Computed values

Compound & Symmetry & System & Theory & Result & experiment \\
\hline
Hg2OCl & C2/c & - & r2SCAN+rVV10 & volume 20.3 Å³ per atom & volume 20.11 Å³/atom (diffraction) \\
orthorhombic Ca3Al2Si2 & #71 & - & DFT-PBEsol & formation energy -0.44 eV per atom & - \\
rhombohedral Zr6Fe14Co8Zn & #160 & - & DFT-r2SCAN & density 7.77 g/cm³; energy above competing phases 49 meV/atom; cohesive energy 4.97 eV/atom; states at Fermi level 0.75 per eV per atom & - \\
triclinic Be4In5Al3S16 & #2 & - & r2SCANh & net magnetic moment 0.00 μB per atom & - \\
rhombohedral K3Li2Be6F17 & #146 & - & DFT-r2SCAN & density 2.48 g/cm³; energy above competing phases 23 meV/atom; cohesive energy 4.93 eV/atom & - \\
hexagonal NbBeB & #187 & - & DFT-r2SCAN & phonon-limited resistivity at 300 K along the best direction in r2SCAN 14.94 μΩ cm; ratio of the highest to the lowest resistivity by direction in r2SCAN 1.06; phonon-limited resistivity at 77 K by Ziman's formula in r2SCAN 1.14 μΩ cm; rise of the phonon-limited resistivity with temperature at 300 K 0.49 % per K; Drude lifetime of the electrons at 300 K in r2SCAN 84.0 fs; plasma energy in r2SCAN 1.94 eV & - \\
tetragonal Li2V4O9 & #85 & - & r2SCAN+U+rVV10 & largest atomic moment 0.69 μB; magnetisation 0.00 T; lead of parallel spins over the best other order -7.7 meV per magnetic atom & - \\
KAlPoTe & I212121 & - & HSEsol & formation energy -0.77 eV per atom & - \\
tetragonal LaTeCl & #129 & - & DFT-HSE06 & calculated least direct gap 1.20 eV & - \\
trigonal YAlN2 & #156 & - & DFT-PBEsol & lowest optical phonon at the zone centre (negative if imaginary) 169.9 cm⁻¹; mean electronic relative permittivity 6.224; long-wavelength refractive index (mean over directions) 2.495; birefringence (extraordinary less ordinary index) -0.138 & - \\
trigonal Li2PtCl6 & #162 & - & r2SCAN+rVV10 & density 3.65 g/cm³; cohesive energy 3.28 eV/atom & - \\
orthorhombic lanthanum dititanate (La2Ti2O7) & #36 & [010]–[100] shear strain: +1.2% & DFT-PBEsol & energy relative to the unstrained cell 0.413 meV/atom; shear stress 0.875 GPa & - \\
α-magnesium metal & - & - & DFT-r2SCAN & phonon-limited resistivity at 300 K along the best direction 3.68 μΩ cm & - \\
LaSc3As4 & Pm-3m & - & DFT (LDA) & bulk modulus 87 GPa & - \\
triclinic Sb(SO4)Cl & #2 & - & r2SCAN+rVV10 & density 3.77 g/cm³; cohesive energy 4.03 eV/atom & - \\
orthorhombic SiP2H2 & #43 & - & DFT-r2SCAN & density 1.87 g/cm³; energy above competing phases 28 meV/atom; cohesive energy 3.29 eV/atom & - \\